DFT results

r2SCAN+rVV10 gives tetragonal AlPTe4 (P-42c) (at 300 K) a cutoff frequency for 50% of the phonon heat transport in 100 nm grains of 28 cm⁻¹ and a cutoff frequency for 90% of the phonon heat transport in 100 nm grains of 110 cm⁻¹.
HSE06+BSE predicts that TiSi3O8 (C2/m) has a binding energy of the lowest Q = 0 exciton of 0.783 eV and a refractive index at 589 nm including excitonic effects of 2.049.
r2SCAN gives monoclinic CaZn11Ga (C2/m) an average Bader charge of Ca of 1.34 e, an average Bader charge of Zn of -0.10 e and an average Bader charge of Ga of -0.25 e.
r2SCAN gives cubic Nb3Ni20B6 (Fm-3m) a Nb 4d partial density of states at the Fermi level per eV per Nb atom of 0.74, a Ni 3d partial density of states at the Fermi level per eV per Ni atom of 0.69 and a B 2p partial density of states at the Fermi level per eV per B atom of 0.28.
HSE06 gives monoclinic Ba4AuBiI2 (P2/m) a computed E_g of 0.00 eV.
HSE06 predicts that monoclinic TlGa2PaCl8 (P2/m) has a computed minimum direct band gap of 2.15 eV, a computed band gap in the presence of spin-orbit coupling of 1.97 eV and a computed spin-orbit-corrected direct band-gap energy of 1.98 eV.
r2SCAN gives tetragonal Zr2TiPt4Sb4 (I-42m) an effective longitudinal optical phonon frequency of 25 meV.
r2SCAN+D3(BJ) predicts that monoclinic ordered GaAlTe0.5Se2.5 (Cm) has a formation energy from the elements of -0.74 eV atom⁻¹.
a learned potential, harmonic, on a structure that the potential relaxed and DFT didn't predicts that triclinic Na4Cu2TiSnO8 (P-1) has a lowest Γ-point optical phonon frequency from a machine-learned potential (negative if imaginary) of 133 cm⁻¹, an ω_max(Γ) (MLIP, no LO-TO splitting) of 627 cm⁻¹, a lowest cell-doubling zone-boundary phonon frequency (MLIP, imaginary modes shown as negative) of 72 cm⁻¹, a largest imaginary phonon frequency from a machine-learning potential (given as negative, 0 if none) of 0 cm⁻¹, a phonon ω_max (MLIP) of 670 cm⁻¹ and a first moment of the normalised phonon DOS from a machine-learned potential of 327 cm⁻¹.
PBEsol predicts that TaRhZn2 (P4mm) has a bulk modulus of 159 GPa.
MS2 predicts that orthorhombic HgCdSBr (Cmmm) has a V/N of 27.4 Å3/atom.
r2SCAN+rVV10 gives monoclinic C9H6BrNO (C2/c) a number of electrons in occupied 2p states per C atom of 2.7, a centre of gravity of the occupied C 2p states with respect to the top of the valence band of -5.41 eV, a number of electrons in occupied 1s states per H atom of 0.7, a centre of gravity of the occupied H 1s states with respect to the top of the valence band of -6.58 eV, a number of electrons in occupied 2p states per O atom of 4.7 and a centre of gravity of the occupied O 2p states with respect to the top of the valence band of -4.97 eV.
r2SCAN predicts that trigonal CaNi6B4 (P-3m1) has a product of resistivity and electron mean free path along the least favourable axis of 17.1 ×10⁻¹⁶ Ω m².
SevenNet-l3i5+D3(BJ) (machine-learned potential) predicts that monoclinic Ag2N2C2SO (Pm) has a V/N of 16.9 Å3/atom.
r2SCAN gives trigonal NiAm6Si2S14 (P3) a magnitude of m_s(Ni) with SOC of 1.37 μ_B, a magnitude of m_s(Am) with SOC of 5.64 μ_B and a net spin moment with SOC of 33.04 μB per formula unit.
r2SCAN+rVV10 predicts that monoclinic SnNbCl6 (C2/m) has an energy above hull (E_hull) of 78 meV per atom, an atomisation energy per atom of 3.65 eV atom⁻¹, a ρ of 3.26 g/cc and an E_form (SOC) of -1.387 eV atom⁻¹.
r2SCAN predicts that orthorhombic Ba2IrCuAl4(1 0 0) (Amm2) (Al termination above BaIr) has a work function Φ of 3.27 eV.
LDA gives orthorhombic Ti3Co5Al4 (Pmm2) a density of states within about 0.4 eV of the Fermi energy of 0.758 states/eV per atom, a spin polarization P close to the Fermi level of -3.87 % and a maximum local spin moment of 0.235 μ_B.
SCAN+rVV10 predicts that rhombohedral La2O3 (R-3c) (remark: doubtful: it includes the strain energy of another functional's geometry) has a formation energy from the elements of -3.78 eV atom⁻¹. Experiment gives La2O3 (A-type, P-3m1) a formation enthalpy of -1793.7 kJ/mol, or -3.7181 eV/atom (298 K).
r2SCAN+rVV10 gives monoclinic FrCuAu2S2 (C2/m) an electron effective mass along b of 0.22 m_0, an electron effective mass at 21° from [101] of 0.29 m_0 and an electron effective mass at 9° from [10−1] of 1.2 m_0.
r2SCAN+rVV10 gives monoclinic CsRbAgBi (P21/m) a V/N of 40.4 Å3/atom.
r2SCAN+rVV10 gives glassy Ti28.5Nb3Pb2O66.5 (remark: a learned potential made the glass; this method failed its lab check; its conductivities tend to be low) an Allen–Feldman thermal conductivity κ_AF at T = 100 K of 0.479 W/m·K, an Allen–Feldman thermal conductivity κ_AF at T = 150 K of 0.707 W/m·K, an Allen–Feldman thermal conductivity κ_AF at T = 200 K of 0.873 W/m·K, an Allen–Feldman thermal conductivity κ_AF at T = 250 K of 0.993 W/m·K, an Allen–Feldman thermal conductivity κ_AF at T = 400 K of 1.19 W/m·K and an Allen–Feldman thermal conductivity κ_AF at T = 500 K of 1.25 W/m·K.
r2SCAN+rVV10 gives hexagonal La10Sb3Te3 (P-62m) a number of electrons in occupied 5p states per Sb atom of 3.6, a normalized first moment of the occupied Sb 5p projected density of states about E_F of -2.54 eV, a number of electrons in occupied 5s states per Te atom of 1.6, a normalized first moment of the occupied Te 5s projected density of states about E_F of -12.09 eV, a number of electrons in occupied 5p states per Te atom of 4.2 and a normalized first moment of the occupied Te 5p projected density of states about E_F of -3.99 eV.
r2SCAN gives tetragonal PdInGa4 (I4/mcm) a real relative permittivity (n² − k²) at 633 nm of -18 and an imaginary permittivity ε″ at 633 nm of 33.
r2SCAN predicts that a neutral H interstitial defect (H_i) in NbO-type WN (48-atom cell) has a density of states within about 0.4 eV of the Fermi energy of 0.259 states/eV per atom.
r2SCAN gives tetragonal PdPt2(0 0 1) (I4/mmm) (a half-occupied layer of Pd termination above Pt) a work function Φ of 4.56 eV.
r2SCAN gives Ba2La2O5 (Pnma) a Ba-projected ⟨ω_ph⟩ of 94 cm⁻¹, a La-projected ⟨ω_ph⟩ of 133 cm⁻¹ and an O-projected ⟨ω_ph⟩ of 288 cm⁻¹.
r2SCAN predicts that tetragonal ScTe(1 1 0) (P4/nmm) (8.4 Å film) has a surface energy of 0.43 J m⁻².
r2SCAN predicts that cubic ZrRuZn4 (F-43m) has a G of 90.5 GPa, an elastic modulus (E) of 227 GPa, a Poisson coefficient of 0.26, a ρ of 8.72 g/cc, a K of 155 GPa and a universal elastic anisotropy index of 0.04.
rVV10 gives monoclinic CdS (C2) a V/N of 22.5 Å3/atom. Measurements on CdS (F-43m) find a volume of 24.81 Å³/atom (diffraction).
PET-OMat-S (machine-learned potential) gives tetragonal CaIrAl3 (I4mm) an elastic stiffness c44 of 29.46 GPa, a Hill-averaged Poisson ratio of 0.350, a v_L (polycrystal) of 4.639 km s⁻¹, an isotropic aggregate V_S of 2.229 km s⁻¹ and an elastic-constant Debye temperature T_D of 275.5 K.
r2SCAN gives Zr2Ni2AlBi (I-42d) (remark: without LO-TO splitting) an ω_max(Γ) of 325 cm⁻¹.